DFT results

Compound & Symmetry & Case & Method & Remark & Result & experiment \\
\hline
Ni4Al3Si & R3 & - & DFT-r2SCAN & - & ΔHf -0.63 eV per atom & - \\
MgGa4 & P-3m1 & - & r2SCAN+rVV10 & - & net magnetic moment μ 0.00 μB/atom & - \\
Mg2Ni2Ga & Immm & - & DFT-r2SCAN & - & DOS at the Fermi level 0.44 per eV per atom & - \\
KInS & P2_1/m & - & DFT-PBEsol & - & lowest zone-centre optic mode frequency (negative when imaginary) 52.83 cm-1 & - \\
C17H16N2S & P-1 & - & r2SCAN+rVV10 & - & energy above the convex hull 220 meV atom⁻¹; cohesion energy 5.00 eV per atom; volumetric mass density 1.34 g/cc & - \\
GeIr2Se5 & P2/m & - & r2SCAN + spin-orbit coupling & The undoped crystal's own electrons and holes change the coefficient by 10 μV/K or more up to 10¹⁸ per cm³ at 600 K and up to 10¹⁹ at 900 K, and the second set's often at heavier doping and lower temperature too. Those values, of which some even have their sign reversed, hang on the gap, and on giving electrons and holes the same relaxation time. r2SCAN usually makes a gap too narrow. HSE06 gives these bands a gap of 1.30 eV & σ/τ (undoped, best-conducting axis, 600 K) 0.0082 ×10¹⁸ per Ω m s; σ/τ (undoped, best-conducting axis, 900 K) 0.17 ×10¹⁸ per Ω m s; undoped σ/τ along the second-best conducting axis at 600 K 0.0033 ×10¹⁸ per Ω m s; undoped σ/τ along the second-best conducting axis at 900 K 0.074 ×10¹⁸ per Ω m s; σ/τ (no doping, third principal direction, T = 600 K) 0.00082 ×10¹⁸ per Ω m s; σ/τ (no doping, third principal direction, T = 900 K) 0.014 ×10¹⁸ per Ω m s & - \\
tetragonal Co2B (101)/hexagonal WC (10-10) & - & - & r2SCAN+rVV10 & - & work of separation per unit area 4.77 J m-2; minimum interfacial distance 1.63 Å; work function difference (Co2B minus WC) -0.937 eV & - \\
SrTaRuAs2 & I-4m2 & - & DFT-r2SCAN & - & average Bader volume per Sr atom 19.3 Å3; average Bader volume per Ta atom 15.0 Å3; average Bader volume per Ru atom 19.9 Å3; average Bader volume per As atom 25.7 Å3 & - \\
Ac2O2Se & I4/mmm & - & r2SCAN+rVV10 & - & calculated minimum direct band gap 3.22 eV & - \\
Mg6AuZn & I4/mmm & - & mBEEF & - & density of states within about 0.2 eV of the Fermi energy 0.338 states/eV per atom & - \\
La2Pd5Cu2 & P4/mmm & - & DFT-r2SCAN & - & DOS at the Fermi level 0.32 per eV per atom & - \\
Pb8PtO8 & P-4m2 & - & r2SCAN+rVV10 & - & volume per atom 22.3 Å³/atom & - \\
MnSnF4 & C2 & - & r2SCAN+U+rVV10 & - & in-plane hole effective mass m*h,∥ 3.6 m_0; DOS effective mass m*_DOS (holes) 4.9 m_0; 300 K effective density of valence-band states NV 2.7e+20 cm⁻³; energy separation to the next valence band of the same spin 0.05 eV; depth of the opposite-spin valence-band top below the VBM 0.07 eV & - \\
Sn3Ge2 & Cm & neutral Sn vacancy (site 1 of 6), 30-atom cell, Ge-rich & r2SCAN+SOC & doubtful: it includes the strain energy of another functional's geometry & formation energy 1.92 eV & - \\
MgNiGe & Pnma & - & DFT-r2SCAN & - & volume per atom 14.9 Å³/atom & volume 15.25 Å³/atom (293 K, diffraction) \\
cubic CuBr (110)/hexagonal SrAgP (10-10) & - & - & r2SCAN+rVV10 & - & work of separation per unit area 0.90 J m-2; minimum interfacial distance 2.22 Å; potential step due to the interface dipole 1.14 eV & - \\
β-Ga2O3 & - & (Ga_i + N_O) complex & DFT-HSE06 & N_O–Ga_i(+4) may not be converged & magnetic moment (q = +4) 0 μ_B & - \\
Y2Au2Sn & P42/mnm & - & DFT-r2SCAN & metallic, and in good metals electrons carry most of the heat & electronic part of the thermal conductivity at room temperature derived from the electrical resistivity via the W–F law 17 W/m·K; Pugh's ratio B/G 2.36; longitudinal sound velocity vL 3.70 km s⁻¹; shear wave velocity 1.93 km s⁻¹; average sound velocity 2.15 km s⁻¹; Debye temperature (ΘD) 224 K; minimum phonon thermal conductivity 0.51 W/m·K & - \\
MgO & - & (V_O + Ga_Mg) complex & DFT-HSE06 & - & (+3/+2) level relative to the valence band maximum 2.11 eV; (+3/+2) level's depth below the conduction band minimum 4.43 eV; (+2/+1) level relative to the valence band maximum 2.70 eV; (+2/+1) level's depth below the conduction band minimum 3.84 eV; (+1/0) level relative to the valence band maximum 5.52 eV; (+1/0) level's depth below the conduction band minimum 1.02 eV & - \\
TiWSi2 & Pmn21 & - & rSCAN & - & volume per atom 14.5 Å³/atom & - \\
C17H22B10 & P-1 & - & optPBE-vdW & - & calculated band gap 1.95 eV & - \\
ZrZn2 & P6_3/mmc & - & DFT-r2SCAN & - & bare Drude plasma energy 2.67 eV; minimum unscreened plasma energy over polarizations 1.96 eV; lowest plasmon frequency 14.48 eV; solar absorptance of an opaque sample 47 %; T_lum (film thickness 10 nm) 29 %; hyperbolic bandwidth 0.00 eV & - \\
CuCd(AsO4)(OH) & Pnma & - & DFT-r2SCAN & - & Pugh's ratio B/G 2.53; longitudinal sound velocity vL 5.21 km s⁻¹; shear wave velocity 2.65 km s⁻¹; average sound velocity 2.97 km s⁻¹; Debye temperature (ΘD) 397 K; minimum phonon thermal conductivity 1.2 W/m·K & - \\
ScCrTaO6 & P42nm & - & r2SCAN+U & - & magnitude of e²qQ/h at the Cr site 31.2 MHz; highest pure quadrupole resonance frequency of chromium 15.7 MHz; Ta-site Vzz 15.2 ×10²¹ V/m²; asymmetry parameter η of the Ta EFG tensor 0.11; magnitude of e²qQ/h at the Ta site 1167 MHz; highest pure quadrupole resonance frequency of tantalum 250 MHz & - \\
C8H6N2O4 & C222_1 & - & r2SCAN+rVV10 shifted to the HSE06 gap & - & zero-frequency electronic refractive index 1.89; high-frequency dielectric constant 3.58; refractive index at 589 nm 1.99; zero-frequency electronic birefringence Δn(0) 0.520; refractive-index anisotropy at 589 nm 0.673; Vd 10 & - \\
BaCuSn2 & Cmcm & - & DFT-r2SCAN & - & superconducting energy gap 0.076 meV; superconducting London penetration depth 57 nm; ξ 1200 nm; Sommerfeld constant γ including the electron-phonon factor (1 + λ) 5.8 mJ/(K² mol of formula units); N(EF) for both spins 0.42 per eV per atom; unscreened plasma frequency 4.2 eV & - \\
KCu3F8 & C2/m & - & r2SCAN shifted to the HSE06 gap & - & calculated absorption onset relative to the band gap 0.04 eV; photon energy hν at the 10 per micron onset of direct absorption 3.07 eV; coefficient of direct absorption for 589 nm light 0.00 per μm; ideal PCE at 0.5 μm absorber thickness (direct transitions only) 7.4 % & - \\
trippkeite CuAs2O4 & - & - & PBEsol, harmonic, on the crystal relaxed again in that & without LO-TO splitting & maximum zone-center phonon frequency (no LO-TO splitting) 750 cm-1 & highest zone-centre phonon 810 cm⁻¹ (micro-Raman) \\
Heusler Ni2MnIn(100) surface & - & half a layer of Ni termination above MnIn & DFT-r2SCAN & - & tensile surface stress τ averaged over in-plane directions 0.6 N/m & - \\
theta-CuAl2(101) surface & - & Al termination above Cu & DFT-r2SCAN & - & WF 4.62 eV & - \\
KZnB3O6 & P-1 & - & r2SCAN shifted to the HSE06 gap & - & zero-frequency electronic refractive index 1.56; high-frequency dielectric constant 2.43; refractive index at 589 nm 1.57; zero-frequency electronic birefringence Δn(0) 0.099; refractive-index anisotropy at 589 nm 0.102; Vd 74 & - \\
Hf3Co4Zn & R-3m & - & DFT-PBEsol & - & net magnetic moment μ 0.23 μB/atom & - \\